Simulation summary

Within r2SCAN+rVV10 with HSE06 band edges, the Va$_{Te}$ defect in CdZnTe$_2$ (space group P$\bar{4}$m2) is found to have a (2+/0) charge transition level above the VBM of 0.56 eV, a (2+/0) charge transition level below the CBM of 1.26 eV, a (0/2-) charge transition level above the VBM of 1.58 eV and a (0/2-) charge transition level below the CBM of 0.23 eV.
Heusler TiFe2Sn (space group Fm-3m) was studied in PET-OMat-S (machine-learned potential), where its ΔH$_f$ equals -0.28 eV per atom.
Within HSE06+BSE, K$_2$BaMo$_2$O$_8$ (space group R$\bar{3}$m) (-1% [1$\bar{1}$00] uniaxial strain) is found to have an exciton binding energy (lowest direct state) of 2.605 eV, an E$_X$ (lowest bright state) of 3.738 eV and a refractive index at 589 nm including excitonic effects of 1.846.
Within r2SCAN+rVV10 with HSE06 band edges, the Tm$_{Hg}$ defect in HgGa$_4$As$_4$Se (space group R3m) (in the growth limit that most favours this defect) is found to have a formation energy at the VBM for charge state +1 of 0.97 eV and a formation energy at the VBM for charge state 0 of 1.95 eV.
Within r²SCAN, Rh2Sn on GaP(001) is found to have a γ$_{int}$ of 0.54 J/m2.
MgIn$_2$Sn (space group P4mm) was studied in r²SCAN, where its real relative permittivity (n² − k²) at 633 nm equals -40 and its optical dielectric constant (imaginary part, 633 nm) equals 22.
GdTc3O12 (space group R3c) was studied in r²SCAN, where its main component V$_{zz}$ of the EFG tensor at Gd equals 11.7 ×10²¹ V/m², its (V$_{xx}$ − V$_{yy}$)/V$_{zz}$ at the Gd site equals 0.00, its absolute value of the nuclear quadrupole coupling constant of gadolinium equals 358 MHz, its position of the highest-frequency peak in the gadolinium NQR spectrum equals 179 MHz, its main component V$_{zz}$ of the EFG tensor at Tc equals -2.66 ×10²¹ V/m² and its (V$_{xx}$ − V$_{yy}$)/V$_{zz}$ at the Tc site equals 0.99.
Within PET-OMAD-S (machine-learned potential), Sc$_2$HfInC (space group P4/mmm) is found to have a lowest zone-center optical phonon frequency (negative if imaginary) of 119.1 cm⁻¹.
Within r²SCAN, HfTi2IrAu2Al3 (space group Amm2) is found to have an interband part of Im ε(ω) at a photon energy of 0.5 eV of 39, an interband part of Im ε(ω) at a photon energy of 0.75 eV of 33, an interband part of Im ε(ω) at a photon energy of 1 eV of 39, an interband part of Im ε(ω) at a photon energy of 1.25 eV of 32, an interband part of Im ε(ω) at a photon energy of 1.5 eV of 29 and an interband part of Im ε(ω) at a photon energy of 2 eV of 22.
Within r²SCAN, TaNb$_2$HO$_3$ (space group P4/mmm) is found to have a crystal density of 9.10 g/cm3, a formation energy with respect to competing phases of 68 meV per atom, a cohesive energy per atom of 6.42 eV per atom and a density of states at the Fermi level of 0.38 per eV per atom.
LiScPdGe (space group F-43m) (at 300 K) was studied in r²SCAN, where its lattice thermal conductivity equals 7.0 W m⁻¹ K⁻¹, its isotopically pure κ$_{ph}$ equals 7.3 W m⁻¹ K⁻¹, its lattice thermal conductivity at a grain size of 100 nm equals 4.9 W m⁻¹ K⁻¹, its lattice thermal diffusivity α$_L$ equals 2.9 mm²/s, its volumetric heat capacity at constant volume equals 2.44 MJ/(m³ K) and its heat-capacity-weighted anharmonic linewidth (% of frequency) equals 1.0.
Within r²SCAN, LaMg$_2$Pd$_9$ (space group P4/mmm) is found to have an ω$_p$ of 3.95 eV, a root-mean-square Fermi velocity of 3.44 ×10⁵ m/s, a bulk resistivity × electron mean free path of 13.8 ×10⁻¹⁶ Ω m², a minimum plasma frequency of 3.70 eV, a largest intraband plasma frequency of 4.07 eV and a resistivity–mean free path product along the best axis of 13.1 ×10⁻¹⁶ Ω m².
Fe$_4$PdPt$_4$ (space group I4/mmm) was studied in r²SCAN (remark: doubtful: the cell's symmetry or starting geometry may have kept it from a lower structure), where its ΔH$_f$ equals -0.22 eV per atom.
TaRuPtCu (space group Pmmm) was studied in HSE, where its density of states within about 0.2 eV of the Fermi energy equals 0.128 states/eV per atom.
Within HSE, the Lu$_{Y}$[0] defect (site 1 of 2) in La$_3$Y$_2$LuO$_9$ (space group P3m1) (pure-element reservoirs, 30-atom supercell) (remark: doubtful: it includes the strain energy of another functional's geometry) is found to have a formation energy E$_f$ of 0.22 eV.
Within r2SCAN+rVV10, PtGeS4 (space group C2/m) (at 300 K) is found to have a κ-weighted median phonon group velocity for transport along the most conductive direction of 2.9 km/s and a median τ of heat-carrying phonons along the κ$_{max}$ direction of 20 ps.
Within r²SCAN, LaV$_2$O$_6$(IO$_3$) (space group Pbcm) is found to have a ΔE(VB1–VB2) of 0.00 eV.
sigma-phase Ta$_2$Al was studied in r2SCAN-L, where its mean atomic volume equals 17.0 Å^3/atom.
Within rSCAN, Cu3Au-type PdCu$_3$ is found to have a mean atomic volume of 12.5 Å^3/atom. In experiments on it, the volume is 12.56 Å³/atom (diffraction).
MoCrCo2 (space group Fm-3m) was studied in r2SCAN with spin–orbit coupling, where its m$_{orb}$(Mo) for M ∥ a equals -0.011 μ_B, its m$_{orb}$(Cr) for M ∥ a equals -0.019 μ_B and its m$_{orb}$(Co) for M ∥ a equals 0.047 μ_B.
Within r2SCAN with spin–orbit coupling, Fe3Rh (space group Immm) is found to have a magnetocrystalline anisotropy K of 0.35 MJ/m³, an anisotropy energy E$_{ani}$ of 0.036 meV per magnetic atom, a μ₀H_K of 0.39 T, a κ (magnetic hardness) of 0.30, a BH_max limit of 571 kJ/m³ and a spin magnetization of 2.23 T. As measured, Fe0.75Rh0.25 (alloy) has a saturation moment per atom of 2.39 μB (0 K).
Within r²SCAN, AgZnGe (space group F$\bar{4}$3m) is found to have a lowest zone-center optical phonon frequency (negative if imaginary) of 113.6 cm⁻¹.
The (103) surface plane of Pd$_3$Pt$_2$ (space group I4/mmm) was studied in r²SCAN, where its WF equals 5.17 eV.
FeTh$_2$Se$_5$ (space group C2/c) (evaluated at temperature T = 300 K) was studied in r²SCAN, where its phonon thermal conductivity in the a direction inside one 100 nm grain equals 1.0 W m⁻¹ K⁻¹, its lattice thermal conductivity along the b axis within a single 100 nm grain equals 0.81 W m⁻¹ K⁻¹ and its κ$_L$ ∥ c (within one 100 nm grain) equals 1.2 W m⁻¹ K⁻¹.